| compound | symmetry | case | functional | remark | result | experiment |
|---|---|---|---|---|---|---|
| LaGaO3 | Pm-3m | electrons | r2SCAN + spin-orbit coupling | - | Seebeck coefficient at 600 K and a carrier concentration of 1e+18 cm⁻³ -584 uV/K; Seebeck coefficient at 600 K and a carrier concentration of 1e+19 cm⁻³ -387 uV/K; Seebeck coefficient at 600 K and a carrier concentration of 1e+20 cm⁻³ -198 uV/K; Seebeck coefficient at 600 K and a carrier concentration of 1e+21 cm⁻³ -59 uV/K | - |
| Na4CaSi2Se6 | C2, No. 5 | - | r2SCAN meta-GGA | - | E_form -1.3 eV atom⁻¹ | - |
| SnMoO4 | I41md | - | r2SCAN+U | without LO-TO splitting | highest phonon wavenumber at q = 0 (without LO–TO splitting) 751 cm⁻¹ | SnMoO4 (P213): highest zone-centre phonon 911 cm⁻¹ (nanostructure, Raman) |
| Sr6Te5Se | C2/m, No. 12 | - | r2SCAN+D3(BJ)-ATM | - | hole effective mass m_h* harmonically averaged over directions 0.395 mₑ | - |
| Sc4TiO8 | C2/m | +1.5% biaxial strain in the (010) plane, other dimensions held | HSE06 hybrid DFT | - | calculated smallest direct gap 4.618 eV; ΔE vs. the undeformed cell 5.204 meV per atom; mean biaxial stress (tension positive) 4.427 GPa | - |
| Sc2S3 | P-1, No. 2 | S-site F, site 2i at 0.35 0.22 0.38, in the growth that favours it most | r2SCAN with HSE06 band edges | - | formation energy in the +1 charge state with the Fermi level at the valence band maximum -0.85 eV; formation energy in the 0 charge state with the Fermi level at the valence band maximum 1.34 eV | - |
| Mg2Pd4Cu2B | I4/mmm, No. 139 | - | r2SCAN meta-GGA | - | electronic DOS at the Fermi energy 0.32 per eV per atom | - |
| Li4InAsO6 | C2, No. 5 | O-site F, site 4c at 0.22 0.01 0.73 | r2SCAN with HSE06 band edges | - | (+/-) transition level above the valence band 3.58 eV; (+/-) transition level below the conduction band 1.31 eV | - |
| Co4AgRu5 | P4/mmm, No. 123 | -2% uniaxial strain along [100] | r2SCAN meta-GGA | doubtful | net magnetization 0.7 μB per atom | - |
| ZnSeO3 | P21/c, No. 14 | at 600 K | r2SCAN meta-GGA | - | phonon thermal conductivity along the a axis 1.6 W/m·K; b-axis lattice thermal conductivity 1.4 W/m·K; c-axis phonon thermal conductivity k_ph 1.5 W/m·K | - |
| CuTeSeCl | P21/c, No. 14 | - | HSE06 hybrid DFT | - | calculated band gap E_g 1.8 eV | - |
| HfNiIrPt | Pmmm, No. 47 | - | r2SCAN meta-GGA | - | CIELAB lightness L* 78; CIELAB a* (+ red, − green) 1; b* value -6; chroma (C*_ab) 6 | - |
| 3C-SiC | F-43m | Ni on Si's site, in the growth that favours it most | r2SCAN with HSE06 band edges | - | formation energy in the +2 charge state with the Fermi level at the valence band maximum 2.92 eV; formation energy in the +1 charge state with the Fermi level at the valence band maximum 3.39 eV; formation energy in the 0 charge state with the Fermi level at the valence band maximum 4.30 eV; formation energy in the -1 charge state with the Fermi level at the valence band maximum 5.65 eV; formation energy in the -2 charge state with the Fermi level at the valence band maximum 8.43 eV | - |
| C14H8N2S2 | P21/c | - | r2SCAN+rVV10 | - | volume 11 Å3/atom | - |
| ZnMnCr2O6 | R3, No. 146 | at 600 K | r2SCAN+U | - | 50% thermal conductivity accumulation frequency at 100 nm grain size 97 cm⁻¹; 90% thermal conductivity accumulation frequency at 100 nm grain size 282 cm⁻¹ | - |
| Tl3RhPa2Se6 | C2/m | - | r2SCAN+rVV10 | - | maximum ρλ over the transport axes 116 ×10⁻¹⁶ Ω m²; degree of spin polarization of the current 51 % | - |